Computed values

crystal & space group & system & expt. & method & remark & result \\
\hline
Mn$_3$AsSe$_2$ & R3m & - & - & r2SCAN & - & crystallographic density D$_x$ 5.72 g/cm^3; signed distance to the hull of all other phases (positive above) 76 meV atom⁻¹; cohesive energy 3.64 eV atom⁻¹; DOS at E$_F$ 0.16 per eV per atom \\
TaWTi$_2$ & F$\bar{4}$3m & - & - & PBEsol & - & compression modulus 182 GPa \\
NaCaP & P-62m & - & - & DD-RSH-CAM & - & computed band gap 2.28 eV \\
BiSbS$_3$ & Cm & nanosheet, 1-layer slab & - & PBE+D3(BJ) & - & cleavage energy 0.34 J/m2 \\
HgCl & P2$_1$/c & - & Hg2Cl2 (I4/mmm): cohesive energy = 631.21 kJ/mol (enthalpy of atomisation at 298.15 K); Hg2Cl2 (calomel, tetragonal, I4/mmm): density = 7.15 g/cm³ & r²SCAN+rVV10 & - & crystallographic density D$_x$ 7.55 g/cm^3; cohesive energy 1.74 eV atom⁻¹ \\
HoPS4 & I41/acd & - & - & r²SCAN+rVV10 & 4f moments left out & magnetic moment 0.00 μB per atom \\
Na$_2$Al$_2$O(BO$_3$)$_2$ & P312 & - & - & HSE06 & - & computed minimum direct band gap 6.22 eV \\
WC-type NbN & P$\bar{6}$m2 & at 4.5 gigapascals & NbN (P-6m2) at ambient pressure: volume = 10.44 Å³/atom (diffraction) & PBE & - & cell volume per atom 10.8 Å³/atom \\